Simulation summary

crystal, symmetry, system, measured, functional, remark, result
ScSI, Pmmn, -, -, r2SCAN meta-GGA, -, electron band mass 2.18 m0
L21 MgNi2Sb, -, -, -, DFT (PBEsol), "doubtful: differences from other cells or methods may come from unequal k-meshes, smearings or other settings", G_VRH 46.94 GPa; Young's modulus E in the Hill approximation 125.5 GPa; elastic constant C11 159.4 GPa; elastic constant C12 112.7 GPa; elastic constant C44 74.71 GPa
trifluorosilane, Cmc21, -, -, HSE06 hybrid DFT, -, theoretical band gap Eg 10.0 eV
TlMn3O6, Cm, -, -, r2SCAN+rVV10, -, net spin moment 0.0 μB/atom
Tb2Ir2Al, Immm, -, -, r2SCAN meta-GGA, 4f moments left out, net spin moment 0.0 μB/atom
Sc3InAl2N6, P4mm, "(001) biaxial strain, ε = -0.8%", -, DFT (PBE), -, softest optical mode frequency at q = 0 (negative if unstable) 41.51 cm-1
YSn2, Cmcm, -, -, DFT (PBE), -, theoretical density 6.80 g/cm³; E_hull (compound itself excluded from the hull) -15 meV/atom; crystal binding energy relative to isolated atoms 4.12 eV/atom; DOS at the Fermi level 0.45 per eV per atom
Ba2LaTaO6, P21/c, -, -, r2SCAN meta-GGA, -, theoretical density 7.08 g/cm³; E_hull (compound itself excluded from the hull) -31 meV/atom; crystal binding energy relative to isolated atoms 6.68 eV/atom
CdAuSeCl, C2/m, -, -, r2SCAN+rVV10, -, lowest optical phonon frequency at Γ 7 cm-1; max. Gamma-point phonon frequency (incl. LO/TO splitting) 249 cm-1
PbGaI5, P4/n, -, -, HSE06 hybrid DFT, -, theoretical direct band gap 2.51 eV
CsK2P, P63mc, -, -, r2SCAN meta-GGA, -, theoretical direct band gap 0.65 eV
tetragonal LaBiOS2, -, -, "band gap = 1.0 eV (tetragonal layered, CeOBiS2 type, powder, diffuse reflectance)", rev-vdW-DF2, -, theoretical band gap Eg 0.8 eV